First-principles data

| Compound | Space group | Case | Method | Mean atomic volume [A^3/atom] | observed |
|---|---|---|---|---|---|
| Li3Ga(BO3)2 | P-1, #2 | - | r²SCAN | 9.7 | volume = 9.46 Å³/atom (diffraction) |
| Ti5CuAl4 | P4/mmm, #123 | - | BEEF-vdW | 15.8 | - |
| Ca3RhCu | P21/m, #11 | biaxially strained by +0.8% in the (100) plane | PBEsol | 23.9 | - |
| Fr3InSb2 | Ibam | - | r2SCAN+rVV10 | 48.1 | - |
| MoP | P-6m2, #187 | - | r2SCAN+rVV10 | 14.3 | volume = 14.35 Å³/atom (diffraction) |
| Ca2Pt2Si3 | Cmcm, #63 | - | r²SCAN | 18.3 | - |
| AlZrMoS5 | Cm, #8 | - | r²SCAN | 20.3 | - |
| Mg5Pd4Ag | P4/mmm, #123 | - | r²SCAN | 16.2 | - |
| Pb2Sn2SeS3 | I4/mmm, #139 | - | r²SCAN | 26.4 | - |
| CsLiZrF6 | P312, #149 | - | HSE06 | 19.0 | - |
| WNi2 | P6/mmm | - | BEEF-vdW | 12.5 | - |
| PtPd4Ag2Au2 | Immm, #71 | - | EAM (force field) | 15.6 | - |
| Pb3SnS4 | Cmmm, #65 | 3 GPa | LDA | 23.1 | - |
| InB3O6 | R-3, #148 | - | r²SCAN | 11.4 | - |
| CuI | P3m1, #156 | - | r2SCAN+rVV10 | 26.2 | CuI (F-43m): volume = 27.74 Å³/atom (diffraction) |
| Pt2AgS3 | P-3m1 | - | SOGGA | 17.6 | - |
| GeV2S5 | P-1, #2 | - | r2SCAN+rVV10 | 18.4 | - |
| KAgCl3 | C2/c, #15 | - | r²SCAN | 27.7 | - |
| In2Bi | P63/mmc | - | LDA | 26.9 | - |
| GdInO3 | P63cm | - | r²SCAN | 14.4 | volume = 14.27 Å³/atom (273 K, diffraction) |
| SrNiSn | P21/c, #14 | - | r²SCAN | 24.9 | - |
| ScPdAu4 | C2/m | - | PBEsol | 16.8 | - |
| Ce2Ru2Zn | Immm, #71 | - | HSE06 | 19.4 | - |
| ScV2O4 | Fd-3m, #227 | - | r²SCAN | 11.3 | - |
| InGa2Al3P6 | Pmm2, #25 | - | GFN1-xTB (tight binding) | 22.4 | - |
| ZnGa2SnN4 | I-42m, #121 | - | r²SCAN | 12.4 | - |
| PdCrSe3 | Pm, #6 | - | r2SCAN+rVV10 | 19.8 | - |
| NaLa2RbTe4 | P2/m, #10 | - | HSE06 | 38.6 | - |
| MgTa | Pmma, #51 | - | r²SCAN | 19.9 | - |
| Ca4NiAg | C2/c, #15 | - | r²SCAN | 29.3 | - |
| LaNi3Cu2 | P6/mmm, #191 | biaxially strained by +1.2% in the (0001) plane | HSE06 | 14.9 | - |
| Tb5Ru2Te2 | Cmce | - | r²SCAN | 26.1 | - |